At the HSEsol level, Bi2Mg16Cd7Te23 (P1) shows an atomic volume of 33.8 Å³/atom.
At the r2SCAN+D4 level, TaCl4 (C2/m) shows an atomic volume of 25.0 Å³/atom. Experimentally, it has a volume of 24.57 Å³/atom (diffraction).
According to r2SCANh, Ag32IrO16N15S8 (No. 1) has an atomic volume of 15.3 Å³/atom.
At the r²SCAN level, Zn3Hg2Te5 (No. 160) shows an atomic volume of 31.2 Å³/atom.
At the r²SCAN level, A15 V3Sn (Pm-3n) shows an atomic volume of 15.0 Å³/atom. In experiments on V3Sn (Pm-3n), the volume is 15.23 Å³/atom (diffraction).
According to r²SCAN, Sc2RuAg (No. 123) has an atomic volume of 18.2 Å³/atom.
According to HSE06+D3, orthorhombic LiGaS2 has an atomic volume of 19.1 Å³/atom. When it is measured, the volume is 19.90 Å³/atom (diffraction).
At the r2SCAN+D3(BJ)-ATM level, Nb6Cu3Ag (No. 38) shows an atomic volume of 16.0 Å³/atom.
According to PET-OMat-S+D3(BJ) (machine-learned potential), CSe2 (No. 136) has an atomic volume of 29.9 Å³/atom.
At the r2SCAN+rVV10 level, PdAuBr4 (No. 2) shows an atomic volume of 27.5 Å³/atom.
According to r²SCAN, InBi (No. 129) has an atomic volume of 31.6 Å³/atom. Experiment gives it a volume of 29.88 Å³/atom (diffraction).
At the HISS level, Rb2NbSeBr3Cl2 (No. 42) shows an atomic volume of 32.3 Å³/atom.
At the r²SCAN level, FeCoNi2B4 (Pm) (-3% uniaxial strain along [100]) shows an atomic volume of 7.7 Å³/atom.
According to PBEsol, Li2CdSnTeSe3 (No. 8) has an atomic volume of 27.0 Å³/atom.
According to CHGNet 0.3.0 (machine-learned potential), NiAs-type AuSn (-2% (0001) biaxial strain) has an atomic volume of 23.8 Å³/atom. Measurements on unstrained AuSn (P63/mmc) find a volume of 22.35 Å³/atom (diffraction).
According to r²SCAN, a random alloy of Mg2Ge0.971C0.029 (Fm-3m) has an atomic volume of 21.3 Å³/atom.
At the AM05 level, L21 Ni2TiIn shows an atomic volume of 13.7 Å³/atom.
At the PET-OMat-S (machine-learned potential) level, CoPd3 (No. 166) (at 15 GPa) shows an atomic volume of 13.3 Å³/atom.
According to Tersoff (force field), wurtzite BeO (No. 186) (+1% (10-10) biaxial strain) has an atomic volume of 7.5 Å³/atom. Measurements on unstrained BeO (P63mc) find a volume of 6.90 Å³/atom (diffraction).
According to PET-MAD-S 1.6 (machine-learned potential), BaCu2Si (P63/mmc) has an atomic volume of 21.3 Å³/atom.
At the r2SCAN+D3(BJ)-ATM level, BaBi2O4 (No. 12) shows an atomic volume of 19.3 Å³/atom.
At the MACE-MPA-0 (machine-learned potential) level, Sn3GeTe4 (No. 13) (uniaxially strained by +3% along [001]) shows an atomic volume of 31.7 Å³/atom.
At the r2SCAN+rVV10 level, Rb2Bi2PaS6 (No. 12) shows an atomic volume of 30.6 Å³/atom.
At the r²SCAN level, Sr2Ni3PdGe4 (P-4m2) shows an atomic volume of 17.8 Å³/atom.
At the LDA level, La4C4S3O (No. 8) shows an atomic volume of 20.5 Å³/atom.
At the r2SCAN+rVV10 level, C9H14N2O2S2 (No. 2) shows an atomic volume of 9.6 Å³/atom.
At the r²SCAN level, YFe4Al (No. 216) shows an atomic volume of 15.0 Å³/atom.
At the r²SCAN level, Sc5InAl4 (No. 123) shows an atomic volume of 19.8 Å³/atom.
At the HSE12 level, Rh3Sn (No. 69) shows an atomic volume of 14.8 Å³/atom.
According to r²SCAN, HfSiSe (No. 129) has an atomic volume of 19.3 Å³/atom. Experiment gives it a volume of 18.27 Å³/atom (diffraction).
At the r2SCAN+rVV10 level, HgI2Cl8 (No. 15) shows an atomic volume of 30.0 Å³/atom.
According to r2SCAN+rVV10, La6Bi2AsSe3 (C2/m) has an atomic volume of 31.0 Å³/atom.